crystal; symmetry; case; method; remark; result; experimental value
NaCa14B5N15; P4/m, No. 83; -; r2SCAN meta-GGA; -; "density 2.77 g/cm³; energy above competing phases 34 meV/atom; cohesive energy 4.99 eV/atom; states at Fermi level 0.09 per eV per atom"; -
CsK2BiF6; R3, No. 146; -; r2SCAN meta-GGA; -; static permittivity 6.5; -
alpha-MoTe2; -; temp. 600 K; r²SCAN+rVV10; -; "cubic forces at classical thermal displacements percent of harmonic 19; four phonon percent of heat carrying phonons scattering 7; tunnelling percent of conductivity 0.00"; -
Pb2PdF6; Cmce, No. 64; -; r2SCAN meta-GGA; -; "hole mass (along c) 20 m_e; hole mass (along b) 20 m_e"; -
Gd2Hf2O7; C2/m, No. 12; -; r2SCAN meta-GGA; -; "bulk over shear modulus 3.65; longitudinal sound speed 4.63 km/s; transverse sound speed 2.07 km/s; mean sound speed 2.34 km/s; Debye temperature 273 K; minimum lattice thermal conductivity 0.75 W/(m K)"; -
ZnSc6S4; Cmcm, No. 63; -; r2SCAN meta-GGA; -; "absorption of a small sphere in water (400 to 700 nm) 31 μm²/μm³; absorption of a small sphere in water (700 to 1350 nm) 7.0 μm²/μm³"; -
SnF2; P42/mnm, No. 136; -; r2SCAN meta-GGA; -; "electron density of states mass 2.4 m_e; effective density of conduction states at 300 K 9.1e+19 per cm³; distance to the next conduction band 0.00 eV; hole mass 1.3 m_e; hole density of states mass 2.2 m_e; effective density of valence states at 300 K 8.1e+19 per cm³"; -
Zr6Ru7Ga16; Fm-3m, No. 225; -; r2SCAN meta-GGA; -; "plasma frequency 2.33 eV; rms Fermi velocity 2.69 ×10⁵ m/s; resistivity times mean free path 28.2 ×10⁻¹⁶ Ω m²"; -
PuH2Cl6; C2/c, No. 15; -; r²SCAN+rVV10; -; "field gradient Vzz (H) 2.45 ×10²¹ V/m²; field gradient's asymmetry (H) 0.00; quadrupole coupling size (H) 0.169 MHz; highest NQR line (H) 0.127 MHz"; -
C6H12CaMnO12; C2/c, No. 15; -; r²SCAN+U+rVV10; -; volume 9.1 Å³/atom; -
CrVO4; Imma, No. 74; -; r²SCAN+U; -; volume 10.1 Å³/atom; CrVO4 (Cmcm): volume = 11.38 Å³/atom (diffraction)
MgZnSe2; P3m1; electrons; r²SCAN with spin–orbit coupling; -; "Seebeck coefficient at 900 K (doping 1e+18 per cm³) -400 μV/K; Seebeck coefficient at 900 K (doping 1e+19 per cm³) -215 μV/K; Seebeck coefficient at 900 K (doping 1e+20 per cm³) -120 μV/K"; -
K2NaCuF6; Fm-3m, No. 225; -; r2SCAN meta-GGA; -; "electrons per atom (filled shells, K 3p) 6.0; band centre from the valence band top (filled shells, K 3p) -9.92 eV; electrons per atom (filled shells, Cu 3d) 8.7; band centre from the valence band top (filled shells, Cu 3d) -3.10 eV; electrons per atom (filled shells, F 2p) 5.7; band centre from the valence band top (filled shells, F 2p) -1.71 eV"; -
Ca2Pt7AlSi3; I-4m2, No. 119; -; r2SCAN meta-GGA; -; "shear modulus 57.5 GPa; Young's modulus 154 GPa; Poisson ratio 0.34; density 11.6 g/cm³; hydrostatic bulk modulus 157 GPa; universal anisotropy index 0.11"; -
La6SeS5; C2/m, No. 12; -; r²SCAN+rVV10; -; "interband ε2 (3 eV) 2.3; interband ε2 (5 eV) 4.3"; -
C16H11N3; P-1; -; r²SCAN+rVV10; -; "mean Bader basin volume (C) 10.3 Å³; mean Bader basin volume (H) 6.6 Å³; mean Bader basin volume (N) 14.3 Å³"; -
VSn2; P6222, No. 180; (0001) surface plane, film 4.9 angstroms in thickness; r2SCAN meta-GGA; -; net moment 1.16 μB/atom; -
CuGaSeS; Cc, No. 9; temp. 300 K; r2SCAN meta-GGA; -; "lattice thermal conductivity within one 100 nm grain (a) 3.0 W/(m K); lattice thermal conductivity within one 100 nm grain (b) 2.9 W/(m K); lattice thermal conductivity within one 100 nm grain (c) 3.2 W/(m K)"; -
AgCd2InS4; I-42m, No. 121; point defect V_S, under the most favorable growth conditions for the defect; r²SCAN+rVV10 with HSE06 band edges; -; formation energy with Fermi level in mid gap 2.04 eV; -
Ruddlesden-Popper Ba2ZrO4; I4/mmm, No. 139; sheared by +4.5% between the [001] and [100] axes; DFT-LDA; -; calculated band gap 2.93 eV; -
AgInW2O8; P2/c, No. 13; hole transport; r²SCAN with spin–orbit coupling; The holes are so heavy that they may hop rather than move in bands, which the calculation assumes; "Seebeck coefficient at 300 K (doping 1e+18 per cm³) 766 μV/K; Seebeck coefficient at 300 K (doping 1e+19 per cm³) 568 μV/K; Seebeck coefficient at 300 K (doping 1e+20 per cm³) 371 μV/K; Seebeck coefficient at 300 K (doping 1e+21 per cm³) 182 μV/K"; -
Rh2PdB2; Cc, No. 9; -; r2SCAN meta-GGA; -; "colour CIELAB (L*) 72; colour CIELAB (a*) 6; colour CIELAB (b*) 4; colour CIELAB (C*) 7"; -
ZnSiAs2; R3m; -; r2SCAN meta-GGA; -; "reflectance (450 nm) 36 %; reflectance (550 nm) 33 %; reflectance (633 nm) 31 %; reflectance (650 nm) 31 %"; -
Pd2PtZn; P4/mmm, No. 123; -; r2SCAN meta-GGA; -; "unscreened plasma energy of free electrons 6.20 eV; least unscreened plasma energy over polarisations 6.06 eV; plasmonic quality −ε1/ε2 at 633 nm 0.49; sunlight absorbed by an opaque piece 30 %; daylight through a 10 nm film 22 %; width of hyperbolic range 0.00 eV"; -